With HSE06, we obtain for CuC2N3 (Pnma) ((001)-plane biaxial strain: +2%) (remark: doubtful: it relaxed to a cell whose proportions differ from the given one's by over 8%) a calculated band gap E_g of 4.7 eV.

In experiments on Hg3Se2Br2 (C2/m), the band gap is 2.22 eV (direct). Calculations on Hg3Se2Br2 (C2/m) (at the r2SCAN+rVV10 geometry) with G0W0@r2SCAN yield a calculated band gap E_g of 2.7 eV.

With HSE06, we obtain for MoSe4Cl (P-1) a calculated band gap E_g of 1.8 eV.

With r2SCAN+rVV10, we obtain for HgAlSiSb3 (C2221) a calculated band gap E_g of 0.6 eV.

With HSE06, we obtain for SnZrHfS6 (Cm) a calculated band gap E_g of 1.5 eV.

With HSE06, we obtain for Al4AsSbBi2 (P2/m) (at p = 1.5 GPa) a calculated band gap E_g of 0.0 eV.

Calculations on MgAg2SiSe3S (Cm) with HSE06 yield a calculated band gap E_g of 1.9 eV.

With HSE06, we obtain for NiFe4Mo (F-43m) a calculated band gap E_g of 0.0 eV.

With HSE06, we obtain for Rb2SBr6 (Fm-3m) a calculated band gap E_g of 2.0 eV.

Calculations on ZrY2CaAs4 (P2/m) with HSE06 yield a calculated band gap E_g of 0.0 eV.

Calculations on NiMgY2O6 (R-3) with HSE06 yield a calculated band gap E_g of 2.9 eV.

With HSE06, we obtain for TiZr2Pb3O12 (Pc) a calculated band gap E_g of 1.6 eV.

Calculations on La3SbO7 (P-1) with r²SCAN yield a calculated band gap E_g of 3.8 eV.

With r²SCAN, we obtain for Ba2Cu2Al (Immm) a calculated band gap E_g of 0.0 eV.

With HSE06, we obtain for AuCs5Br4 (I4/mmm) a calculated band gap E_g of 3.2 eV.

Calculations on Au2Ge (C2/m) with r²SCAN yield a calculated band gap E_g of 0.0 eV.

With r²SCAN, we obtain for HgSnF6 (R-3) a calculated band gap E_g of 3.2 eV.

With HSE06, we obtain for Cd3Cr9TeS15 (Pm) a calculated band gap E_g of 1.2 eV.

In experiments on unstrained Sc2O3 (Ia-3), the band gap is 6.0 eV (approximate). Calculations on Sc2O3 (Pbcn) (on the lattice of In2O3) with LDA yield a calculated band gap E_g of 3.4 eV.

With HSE06+D3(BJ), we obtain for C4HClN2S2 (P21/c) (at p = 1 GPa) a calculated band gap E_g of 2.3 eV.

Calculations on C2H6Cl5TaTe (Cmc21) (at p = 4 GPa) with LDA yield a calculated band gap E_g of 1.4 eV.

With DD-r2SCANH, we obtain for Ca2SiO4 (P4/mmm) a calculated band gap E_g of 6.8 eV.

Calculations on ordered ZnSe0.25S0.75 (P-43m) with HSE06 yield a calculated band gap E_g of 3.0 eV.

Calculations on C8H18I4Si2 (P-1) with HSE06 yield a calculated band gap E_g of 3.9 eV.

Calculations on ZrTaB2 (Amm2) with r²SCAN yield a calculated band gap E_g of 0.0 eV.

With HSE06, we obtain for Ti2Lu2O7 (C2/m) (-1.5% uniaxial strain parallel to [001]) a calculated band gap E_g of 5.6 eV.

With HSE06, we obtain for AgGeSbO5 (C2/c) a calculated band gap E_g of 2.1 eV.

Calculations on ZnMgNa2F6 (R3) with GW (G0W0@PBEsol) yield a calculated band gap E_g of 9.2 eV.

Measurements on RhBiO3 (Pnma) find a band gap of 1.3 eV (powder, diffuse reflectance). With HSE06, we obtain for RhBiO3 (C2/m) a calculated band gap E_g of 1.6 eV.

With HSE06, we obtain for Si(BF4)2F2 (I-4m2) a calculated band gap E_g of 10.6 eV.

With GGA-PBEsol, we obtain for IrMoGe (F-43m) (same cell size and shape as TiIrGe) a calculated band gap E_g of 0.0 eV.

With HSE06, we obtain for CuIn (P63/mmc) (+3% uniaxial strain along [1-100], other dimensions held) a calculated band gap E_g of 0.0 eV.